Calculated properties

Calculations on Zn$_{2}$GeSiP$_{4}$ (space group I$\bar{4}$, #82) with optB88-vdW yield a volume of 20.1 Å³ per atom.
In the lab, LiH2OCl (Cmcm) shows a volume of 11.26 Å³/atom (173 K, diffraction). Calculations on LiH$_{2}$OCl (space group Pmma, #51) with MACE-MPA-0+D3(BJ) (machine-learned potential) yield a volume of 11.6 Å³ per atom.
Calculations on TiNiAl4 (space group F222) with PBEsol yield a volume of 14.7 Å³ per atom.
With HSE06, we obtain for YLu$_{3}$Zr$_{2}$P$_{6}$ (space group Amm2, #38) ((010) biaxial strain, ε = -0.75%) a volume of 19.9 Å³ per atom.
With PBEsol, we obtain for P-Ti$_{3}$AlC a volume of 14.2 Å³ per atom.
Calculations on MgAl2SiAs4 (space group P-42m) with r2SCAN yield a volume of 23.1 Å³ per atom.
With MACE-MPA-0 (machine-learned potential), we obtain for Zn2OS (space group I-42d) a volume of 15.8 Å³ per atom.
Calculations on ReSSe (space group P3m1) with r2SCAN+D3(BJ) (remark: doubtful: two programs disagree under rVV10) yield a volume of 19.2 Å³ per atom.
Experiment gives GeO2 (P42/mnm) a volume of 9.26 Å³/atom (diffraction). With HSE06, we obtain for GeO$_{2}$ (germania) (space group Fddd, #70) a volume of 13.4 Å³ per atom.
Calculations on ClS4U (space group P-1) with r2SCAN+rVV10 yield a volume of 23.4 Å³ per atom.
As measured, C9H8N4 (P21) has a volume of 9.84 Å³/atom (100 K, diffraction). With r2SCAN+rVV10, we obtain for C$_{9}$H$_{8}$N$_{4}$ (space group P2$_{1}$, #4) a volume of 9.4 Å³ per atom.
With r2SCAN+rVV10, we obtain for KTa$_{2}$Te$_{4}$ (space group C2/m, #12) a volume of 29.5 Å³ per atom.
Calculations on Hf$_{2}$RhPt$_{5}$ (space group Pbam, #55) with r2SCAN yield a volume of 15.9 Å³ per atom.
In the lab, Fe7C3 (Pnma) shows a volume of 9.31 Å³/atom (diffraction). With r2SCAN, we obtain for Fe$_{7}$C$_{3}$ (space group P6$_{3}$mc, #186) a volume of 9.1 Å³ per atom.
With r2SCAN, we obtain for W$_{3}$Mo$_{3}$B$_{4}$ (space group Amm2, #38) a volume of 11.4 Å³ per atom.
Calculations on MgGa$_{2}$SnN$_{4}$ (space group I$\bar{4}$2m, #121) with r2SCAN yield a volume of 12.6 Å³ per atom.